Calculated properties

r²SCAN predicts that Au6Zn12Ga (space group No. 148) has an Au 5d orbital occupancy per atom of 9.7, an occupied Au 5d band centre relative to E_F of -5.37 eV, a Zn 3d orbital occupancy per atom of 10, an occupied Zn 3d band centre relative to E_F of -7.78 eV, a Ga 4s orbital occupancy per atom of 1.5 and an occupied Ga 4s band centre relative to E_F of -6.73 eV.

r²SCAN predicts that Ti4O3N (space group No. 221) has a heat of formation of -2.4 eV/atom.

r²SCAN gives MgGa6Sn (space group No. 38) a reflectance at 450 nm of 89 %, a reflectance at 550 nm of 89 %, a reflectance at 633 nm of 88 % and a reflectance at 650 nm of 88 %.

r²SCAN gives Co5Ni4 (space group I4/mmm) a Ni atomic magnetic moment μ(Ni) of 0.70 Bohr magnetons.

r²SCAN+rVV10 predicts that KEu2Cl6 (space group P-31m) has a ħω_p of 0.23 eV, a square root of the mean-square Fermi velocity of 0.23 ×10⁵ m/s, a ρ_0 × λ of 217 ×10⁻¹⁶ Ω m², a lowest free-carrier plasma energy of 0.09 eV, a highest plasma frequency ω_p in any direction of 0.28 eV and a ρλ product along the best axis of 154 ×10⁻¹⁶ Ω m².

r²SCAN gives a (110)-oriented surface of damiaoite (PtIn2) (PtIn2-terminated, with PtIn2 beneath) a perpendicular relaxation of the outermost platinum atoms away from the slab's central plane of -0.11 Å and a perpendicular relaxation of the outermost indium atoms away from the slab's central plane of 0.06 Å.

HSE06 with spin–orbit coupling predicts that Ba2Ca2Bi2Se (space group No. 139) has an intrinsic S_aa(300 K) of 16 μV/K, an undoped c-axis Seebeck coefficient at 600 K of 301 μV/K and an undoped c-axis Seebeck coefficient at 900 K of 262 μV/K.

r²SCAN gives the a-Al2O3–Ta3Zr interface (remark: a learned potential made the glass; this method failed a lab check: effective work function on HfO₂) a Φ_m,eff of 3.751 eV.

TASK gives Mg6CdO7 (space group No. 166) an average electron effective mass of 0.83 m0.

r²SCAN predicts that MnTaO4 (space group No. 14) has a G-modulus of 105 GPa and a Young's modulus (Y) of 271 GPa.

HSE06+BSE predicts that M'-type yttrium tantalate (+2.4% shear strain between [100] and [010]) has an E_b^exc of the direct-exciton ground state of 1.097 eV, a lowest bright exciton energy of 5.500 eV and a refractive index at λ = 589 nm from the Bethe–Salpeter equation of 2.183.

EAM (force field) predicts that Fe3PtPdNi7 (space group No. 47) has a VRH shear modulus G of 53.49 GPa, a VRH Young's modulus of 144.6 GPa, a VRH Poisson's ratio of 0.351, a speed of sound (longitudinal, polycrystalline) of 4.726 km s⁻¹, a polycrystalline shear wave velocity of 2.263 km s⁻¹ and an elastic-constant Debye temperature T_D of 334.1 K.

r²SCAN gives Sc4S3 (space group No. 65) (-3% biaxial strain in the (001) plane) a density of states N(E) averaged over approximately E_F ± 0.2 eV of 0.468 states/eV per atom, an E(ε) − E(0) of 20.97 meV atom⁻¹ and a mean in-plane stress (negative in compression) of -5.951 GPa.

r²SCAN+rVV10 predicts that C30H22Cl4CuN8O4 (space group No. 2) has an electric field gradient V_zz at Cu of -10.6 ×10²¹ V/m², a Cu-site field-gradient asymmetry parameter of 0.64, an unsigned quadrupole coupling constant (QCC) of Cu of 56.5 MHz and a highest NQR transition frequency for Cu of 30.1 MHz.

r²SCAN+rVV10 predicts that P2Se (space group No. 11) has a heat of formation of 0.0 eV/atom.

PET-MAD-S 1.6 (machine-learned potential) gives Ti6NbAlC4 (space group No. 187) a heat of formation of -0.8 eV/atom.

TPSS predicts that B2 NiTi (space group No. 221) (at 4 GPa) has a reflectance at 589 nm of 34.33 %, a refractive index n (λ = 589 nm) of 3.141, an Im(ñ) at 589 nm of 1.408, a refractive index n (λ = 193 nm) of 0.819 and an Im(ñ) at 193 nm of 1.927.

r²SCAN gives Sc2Co3Ni (space group P63/mmc) a total magnetic moment per atom of 0.6 μB per atom.

r²SCAN gives Sn3Si2Ge (space group No. 44) (-1% biaxial strain in the (001) plane) a lowest optical phonon frequency at Γ (imaginary shown as negative) of 63.41 cm^-1.

r²SCAN+rVV10 predicts that the Fm-3m LaBi(100)/Aea2 Si2CN4(100) interface has a shortest interfacial contact distance of 2.42 Å and an interface dipole potential step ΔV of -1.10 eV.

r²SCAN gives Ba2YCu3O7 (space group Pmmm) a heat of formation of -2.1 eV/atom. Experimentally, it has a formation enthalpy of -2660 kJ/mol (solution calorimetry).

r²SCAN gives Ca2NiIrN2 (space group Pmmm) a Ni spin moment magnitude (with SOC) of 0.15 Bohr magnetons.

r²SCAN predicts that Co2FeZn (space group No. 123) has a volume of 12 Å³/atom.

r²SCAN predicts that TiNbCrMnNi (space group No. 8) has a D_calc of 7.17 g/cm3, an energy relative to the most stable decomposition products of 82 meV atom⁻¹, an atomisation energy per atom of 4.59 eV/atom and a N(E_F) of 0.75 per eV per atom.